First-principles data

| formula | space group | theory | bulk modulus K [GPa] | expt. |
|---|---|---|---|---|
| Sn2Se2S | Immm | r2SCAN+rVV10 | 36 | - |
| SrMn(SeO4)2 | R-3 | r2SCAN+U | 58 | - |
| KHBr2 | I4/mcm | PET-MAD-S 1.6 (machine-learned potential) | 14 | - |
| BaCaAu2P2 | P-3m1 | DFT-r2SCAN | 71 | - |
| TiW2Au | P4/nmm | DFT-r2SCAN | 227 | - |
| HgCd2Te3 | Cmc21 | r2SCAN+rVV10 | 43 | - |
| La5Al9 | R-3m | DFT-r2SCAN | 65 | - |
| manganese tetraboride | P6_3/mmc | DFT-r2SCAN | 270 | MnB4 (monoclinic, Peierls-distorted, P21/c): bulk modulus 254 GPa (synchrotron powder X-ray diffraction in diamond anvil cell) |
| HgCdTe2 | P3m1 | DFT-r2SCAN | 40 | - |
| Co8P8Te5Se3 | P1 | DFT-HSE06 | 125 | - |
| Cd2HgZn3Se6 | P3m1 | MACE-MPA-0+D3(BJ) (machine-learned potential) | 53 | - |
| Ba24Ir(BO3)8P7 | P-3m1 | DFT-r2SCAN | 49 | - |